- NaTaOCl$_{4}$ in C2/m, #12, sheet, layer number N = 1: r2SCAN+rVV10 cleavage energy 0.20 J/m²
- CaAu$_{2}$O$_{4}$ in I4$_{1}$/a, #88, Co$_{Ca}$ center: r2SCAN with HSE06 band edges zero phonon line (electron capture at charge +1) 2.28 eV, relaxation energy (electron capture at charge +1) 0.26 eV, mean phonon energy (electron capture at charge +1) 45 meV, lower bound on the Huang Rhys factor (electron capture at charge +1) 5.9, classical barrier to nonradiative capture (electron capture at charge +1) 3.87 eV, emission peak if radiative (electron capture at charge +1) 2.02 eV
- TiNb$_{2}$Si$_{2}$ in P4/mbm, #127, (001) plane strained biaxially by -2.25%: r2SCAN strain normal to the (001) plane 1.663 %
- La$_{6}$RhIr in P-31c, #163: r2SCAN field gradient Vzz (La) -8.13 ×10²¹ V/m², field gradient's asymmetry (La) 0.47, quadrupole coupling size (La) 40.5 MHz, highest NQR line (La) 8.48 MHz, field gradient Vzz (Rh) 0.38 ×10²¹ V/m², field gradient's asymmetry (Rh) 0.00
- barium hexafluorohafnate (BaHfF$_{6}$) in Cmme, #67, electrons: r2SCAN with spin–orbit coupling Seebeck coefficient at 300 K (doping 1e+18 per cm³) -658 μV/K, Seebeck coefficient at 300 K (doping 1e+19 per cm³) -460 μV/K, Seebeck coefficient at 300 K (doping 1e+20 per cm³) -271 μV/K, Seebeck coefficient at 300 K (doping 1e+21 per cm³) -121 μV/K
- AgCuMgF6 in P-31c: r2SCAN nearest neighbours (Cu–F) 1.92 Å, nearest neighbours (Mg–F) 1.99 Å, nearest neighbours (Ag–F) 2.35 Å
- Ca2Ag4Zn3Al in P-4m2: r2SCAN absorption of a small sphere in water (400 to 700 nm) 27 μm²/μm³, absorption of a small sphere in water (700 to 1350 nm) 2.2 μm²/μm³
- La$_{3}$PdGa$_{5}$O$_{14}$ in P321, #150, at T = 300 K: r2SCAN isochoric heat capacity 2.43 MJ/(m³ K), cubic forces at classical thermal displacements percent of harmonic 16
- Ti$_{3}$Cu$_{5}$ in Fmmm, #69: r2SCAN states at the Fermi level 0.72 per eV per atom
- NaSbS2 in C2/c: MACE-MPA-0 (machine-learned potential) bulk modulus 22 GPa
- YMoSi in P4/nmm, #129: LDA density of states within about 0.2 eV of the Fermi level 0.844 states/eV per atom, largest spin moment on one atom 0.000 μB
- junction between K$_{x}$Ag$_{1-x}$NbO$_{3}$ (x = 0.5) and BaTiO$_{3}$ (substrate: K$_{0.5}$Ag$_{0.5}$NbO$_{3}$(001)): a dielectric-dependent hybrid with spin–orbit coupling (remark: this method failed a lab check: barrier for electrons) electron barrier from the first layer into the second 0.419 eV
- Rb$_{7}$Au$_{5}$O$_{2}$ in Immm, #71: r2SCAN with spin–orbit coupling (remark: The undoped crystal's own electrons and holes change the coefficient by 10 μV/K or more up to 10¹⁸ per cm³ at 600 K and up to 10²⁰ at 900 K, and the second set's often at heavier doping and lower temperature too. Those values, of which some even have their sign reversed, hang on the gap, and on giving electrons and holes the same relaxation time. r2SCAN usually makes a gap too narrow) undoped Seebeck coefficient (600 K) -574 μV/K, undoped Seebeck coefficient (900 K) -435 μV/K
- Pt$_{3}$In$_{8}$Ga in Pm-3m, #221: MACE-MPA-0 (machine-learned potential) (remark: without LO-TO splitting) highest zone-center phonon 152 cm⁻¹
- Fe$_{6}$RuIr in P-3m1, #164, periodic 2/2 multilayer: SevenNet-0 (machine-learned potential) formation energy -0.08 eV per atom
- ordered La$_{2}$In$_{0.5}$Al$_{0.5}$ in C2/m, #12: r2SCAN volume 31.1 Å³ per atom
- ordered Hf$_{3}$Sn$_{1.5}$Si$_{0.5}$O$_{10}$ in P2/c, #13: r2SCAN with the gap of HSE06, with independent particles highest principal long-wave refractive index 2.01, energy of the single oscillator that stands for its dispersion 10.7 eV
- BaNb$_{7}$O$_{9}$ in P4/mmm, #123, dilute Si solute: r2SCAN (remark: it replaces Nb; with a chemical potential of -0.13 eV for the replaced atom) heat of solution from its element 2.20 eV
- MoFePt$_{2}$ in I4/mmm, #139: r2SCAN field gradient's asymmetry (Mo) 0.00, field gradient Vzz (Fe) 2.61 ×10²¹ V/m², field gradient's asymmetry (Fe) 0.00
- beta-cobalt sulfate: r2SCAN+U mean linear thermal expansion at 300 K 12.4 ppm/K, fully quasi harmonic thermal expansion at 300 K 13.5 ppm/K, mean Gruneisen parameter at 300 K 1.24, thermal pressure at 300 K 2.9 MPa/K, zero point swelling 0.88 % of volume, volume at 300 K 11.61 Å³/atom; vs observed: volume = 11.45 Å³/atom (diffraction)
- AgHgF$_{3}$ in R3c, #161: r2SCAN density 8.34 g/cm³, energy above competing phases 36 meV/atom, cohesive energy 2.59 eV/atom
- NaPdPS4 in I4/mcm: r2SCAN theoretical least direct gap 1.60 eV
- Ti$_{4}$Zn$_{2}$O in Fd-3m, #227: r2SCAN field gradient Vzz (Zn) 3.48 ×10²¹ V/m², field gradient's asymmetry (Zn) 0.00, quadrupole coupling size (Zn) 10.3 MHz, highest NQR line (Zn) 3.08 MHz, field gradient Vzz (O) -0.13 ×10²¹ V/m², field gradient's asymmetry (O) 0.00
- edgarbaileyite (Hg$_{6}$Si$_{2}$O$_{7}$): r2SCAN elastic constant (C44) 17.8 GPa, elastic constant (C55) 43.7 GPa, elastic constant (C66) 21.8 GPa, elastic constant (C15) 76.2 GPa, elastic constant (C25) 8.9 GPa, elastic constant (C35) 25.3 GPa